stannous selenide (SnSe) (space group P41212) | r²SCAN | cell volume per atom 27.7 A^3/atom [measured: SnSe (Fm-3m): volume = 27.27 Å³/atom (diffraction)]